Simulation summary

At the r2SCAN+rVV10 level, Ca3Y3MgTe8 (R-3m) shows a V/N of 32 Å3/atom.

According to DFT (PBEsol), PbGe2SeTe2 (I4/mmm) has a V/N of 27 Å3/atom.

At the r2SCAN+D3(BJ) level, SrAlGaTe4 (I222) shows a V/N of 33 Å3/atom.

At the HSEsol level, Ga4Al3P3Sb4 (R3m) shows a V/N of 25 Å3/atom.

At the r2SCAN meta-GGA level, Ga4Pt2MgSc (Amm2) shows a V/N of 17 Å3/atom.

According to DFT (PBEsol), Mo2Li2RbCsO8 (P3) has a V/N of 19 Å3/atom.

At the HSE06 hybrid DFT level, PtSrBaSi (R3m) shows a V/N of 35 Å3/atom.

At the DFT (PBEsol) level, Cr3Si5B (Cmcm) shows a V/N of 11 Å3/atom.

At the r2SCAN+rVV10 level, La8NSe4S3 (R-3m) shows a V/N of 26 Å3/atom.

At the PET-OMat-S (machine-learned potential) level, Sn2Nb3 (P4/mbm) shows a V/N of 20 Å3/atom.

According to r2SCAN+rVV10, Al2CaTe4 (P4/nbm) has a V/N of 31 Å3/atom.

According to r2SCAN+rVV10, In2LiAsS2 (I-4m2) has a V/N of 24 Å3/atom.

At the r2SCAN+U level, MnCaO2 (P4/mmm) shows a V/N of 12 Å3/atom.

At the r2SCAN meta-GGA level, ZnHf5Sb3 (P63/mcm) shows a V/N of 20 Å3/atom.

According to r2SCAN meta-GGA, Sn2InAu2Si3 (P63/mmc) has a V/N of 21 Å3/atom.

At the r2SCAN meta-GGA level, ZnCoMg14 (Amm2) shows a V/N of 21 Å3/atom.

According to r2SCAN+U, MnLi2Na2O4 (C2/m) has a V/N of 10 Å3/atom.

At the r2SCAN meta-GGA level, PdCa3 (Pnma) shows a V/N of 31 Å3/atom.

According to vdW-DF3-opt2, Al2ScP6 (P6/mmm) has a V/N of 18 Å3/atom.

At the vdW-DF3-opt2 level, GaZn2SrGe (Fmm2) shows a V/N of 20 Å3/atom.

At the PET-MAD-S 1.6 (machine-learned potential) level, Cu3SbS4 (P-43m) shows a V/N of 21 Å3/atom. In experiments on Cu3SbS4 (I-42m), the volume is 19.49 Å³/atom (diffraction).

According to r2SCAN+rVV10, SnOHBr (Pnma) has a V/N of 18 Å3/atom.

According to DFT (PBEsol), VNa3H6 (R-3) has a V/N of 12 Å3/atom.

According to r2SCAN meta-GGA, Zr3YN4 (Pm-3m) has a V/N of 13 Å3/atom.